Computed values

DFT-PBEsol predicts that L12 HfRh3 (-3.6% isotropic strain within the (001) plane) has a volume of 14.3 Å³/atom. In the lab, unstrained HfRh3 (Pm-3m) shows a volume of 14.96 Å³/atom (diffraction). r²SCAN+U predicts that LiNiVF7 (space group C2) (element: Li) has an energy above rivals once emptied of Li of 80 meV per atom. rev-vdW-DF2 predicts that a freestanding sheet of antimony oxysulfide (Sb2OS2) (space group C2/m) (thickness 1 layer) has a cleavage energy of 0.42 J/m2. rev-vdW-DF2 predicts that RbHS·H2O (space group Cmc21) has a density of 2.29 g/cm³ and an energy above competing phases of 14 meV/atom. DFT-PBEsol predicts that a sheet of TaRhTe4 has a formation energy of -0.30 eV/atom. DFT-r2SCAN predicts that CaTa3ON5 (space group Cmcm) has a calculated least direct gap of 1.51 eV. DFT-PBEsol predicts that rhombohedral aluminum carbide (-0.5% isotropic strain within the (0001) plane) (remark: without LO-TO splitting) has a highest zone-center phonon of 859 cm-1. Experiment gives Al4C3 (R-3m) a highest zone-centre phonon of 864 cm⁻¹ (the highest of six Raman-active modes, at room temperature, by Raman spectroscopy, on a powder). DFT-PBEsol predicts that Fe8H3 (space group Pbam) has a density of 8.72 g/cm³ and a states at Fermi level of 0.90 per eV per atom. DFT-PBE gives half-Heusler titanium nickel tin a density of 7.10 g/cm³, an energy above competing phases of -112 meV/atom and a cohesive energy of 4.94 eV/atom. In experiments on TiNiSn (F-43m), the density is 7.14 g/cm³ (AgAsMg type, powder, X-ray density). MACE-MPA-0 (machine-learned potential) gives PtNiGeSi (space group P21/m) a bulk modulus of 146 GPa. DFT-PBE predicts that zircon-type TmCrO4 has a bulk modulus of 134 GPa. DFT-r2SCAN predicts that CsCr5Se8 (space group C2/m) has a density of 5.42 g/cm³ and a cohesive energy of 3.71 eV/atom. DFT-r2SCAN predicts that Zn(SCN)2 (space group Fdd2) has a magnetic moment of 0.00 μB/atom. DFT-r2SCAN gives Rb2InBrCl2 (space group Immm) a density of 3.32 g/cm³, an energy above competing phases of 52 meV/atom and a cohesive energy of 3.00 eV/atom. DFT-HSE06 predicts that potassium hexachloroplumbate (K2PbCl6) (space group Fm-3m) has a calculated least direct gap of 2.21 eV and a calculated band gap with spin-orbit coupling of 2.21 eV. DFT-r2SCAN gives LuYSb2 (space group R-3m) a density of 7.27 g/cm³, a cohesive energy of 4.69 eV/atom and a states at Fermi level of 0.11 per eV per atom.